Experiment gives Cu2O (cuprite, Pn-3m) a highest zone-centre phonon of 605 cm⁻¹ (single crystal, infrared reflectance with Kramers-Kronig transformation). tetragonal Cu2O [#141] was studied in r2SCAN meta-GGA (remark: without LO-TO splitting), where its top optical phonon equals 645 cm⁻¹.
Within GAM, orthorhombic Sr2AuSb [#38] (remark: doubtful: it relaxed to a cell whose proportions differ from the given one's by over 8%; without LO-TO splitting) is found to have a top optical phonon of 134 cm⁻¹.
Within r2SCANh, orthorhombic AgHg2BS4 [#31] (remark: without LO-TO splitting) is found to have a top optical phonon of 639 cm⁻¹.
rhombohedral SrZnC2O6 [#148] (biaxial ε_∥ = -0.75%, (10-10) plane) was studied in GGA-PBEsol (remark: without LO-TO splitting), where its top optical phonon equals 1409 cm⁻¹.
Within r2SCAN+rVV10, SnVS3 [Pnma] (remark: without LO-TO splitting) is found to have a top optical phonon of 373 cm⁻¹.
CsTlF3 [Fm-3m] was studied in r2SCAN meta-GGA (remark: has imaginary modes; without LO-TO splitting), where its top optical phonon equals 442 cm⁻¹.
monoclinic LaP5O14 [#14] was studied in r2SCAN meta-GGA (remark: without LO-TO splitting), where its top optical phonon equals 1380 cm⁻¹.
orthorhombic La2Bi2Ti3O12 [#41] was studied in r2SCANh (remark: without LO-TO splitting), where its top optical phonon equals 865 cm⁻¹.
orthorhombic AuC2N3 [#63] (biaxial ε_∥ = -1.2%, (001) plane) was studied in r2SCAN+D3(BJ) (remark: without LO-TO splitting), where its top optical phonon equals 2438 cm⁻¹.
Within PET-OMat-S (machine-learned potential), trigonal TaNb2VC4 [#156] (in the unit cell of TaNb2SiC4) (remark: without LO-TO splitting) is found to have a top optical phonon of 635 cm⁻¹.
hexagonal Ca6AlN5 [#193] was studied in r2SCAN meta-GGA (remark: without LO-TO splitting), where its top optical phonon equals 789 cm⁻¹.
Co2N [Pnnm] was studied in DFT-LDA (remark: without LO-TO splitting), where its top optical phonon equals 669 cm⁻¹.
In experiments on unstrained Ge3N4 (Fd-3m), the highest zone-centre phonon is 856 cm⁻¹ (powder, Raman spectroscopy). α-Ge3N4 ([11-20] axis strained uniaxially by +1.2%) was studied in GGA-PBEsol (remark: without LO-TO splitting), where its top optical phonon equals 873 cm⁻¹.
Within GGA-PBEsol, tetragonal V2Pd [#129] (remark: without LO-TO splitting) is found to have a top optical phonon of 331 cm⁻¹.
Measurements on CdS (F-43m) find a highest zone-centre phonon of 246 cm⁻¹ (film, 4.1 nm, 100 K, in situ resonant Raman). Within r2SCAN meta-GGA, rhombohedral CdS [#160] (biaxial ε_∥ = +1.5%, (0001) plane) (remark: without LO-TO splitting) is found to have a top optical phonon of 290 cm⁻¹.
Within GGA-PBEsol, tetragonal ordered In0.4Al0.6As [#119] (at p = 4 GPa) (remark: without LO-TO splitting) is found to have a top optical phonon of 384 cm⁻¹.